DFT results

* orthorhombic NdMg2Ni (Cmcm): r2SCAN cell volume per atom 21.6 Å3/atom
* C15 ZrV2 (Fd-3m), non-spin-polarized: r2SCAN cell volume per atom 16.4 Å3/atom [lab value: ZrV2 (Fd-3m): volume = 17.23 Å³/atom (diffraction)]
* cubic CaInBr6 (Fm-3m): PET-MAD-S 1.6 (machine-learned potential) cell volume per atom 42.5 Å3/atom
* trigonal Cd4HgZnTe6 (P3m1): MACE-MPA-0 (machine-learned potential) cell volume per atom 35.6 Å3/atom
* tetragonal MgLaNiSi2 (I-4m2): PBEsol cell volume per atom 17.9 Å3/atom
* monoclinic Si2B11P (Cm): r2SCAN cell volume per atom 9.6 Å3/atom
* tetragonal WRh4Al3 (P4/mmm): r²SCAN+SOC cell volume per atom 13.5 Å3/atom
* tetragonal MgBe4Te5 (I-4m2): r²SCAN+rVV10 cell volume per atom 24.4 Å3/atom
* tetragonal Ti8Nb (I4/mmm): r2SCAN cell volume per atom 17.4 Å3/atom
* GaRhO3 (Cmc21): r²SCAN+rVV10 cell volume per atom 10.7 Å3/atom
* monoclinic K2TiF8 (C2/m): r2SCAN cell volume per atom 16.1 Å3/atom
* orthorhombic Ac3NpO7 (Cmcm): r2SCAN cell volume per atom 17.5 Å3/atom
* rhombohedral Ba2TlIO6 (R-3): r²SCAN+D3(BJ) cell volume per atom 16.9 Å3/atom
* triclinic MgMnP2O7 (P-1): r²SCAN+U cell volume per atom 11.0 Å3/atom
* cubic Y2NiIr (Fm-3m): r2SCAN cell volume per atom 19.6 Å3/atom
* monoclinic FeSeO (P21/c), +2.4% equibiaxial strain in (100): PBEsol cell volume per atom 12.1 Å3/atom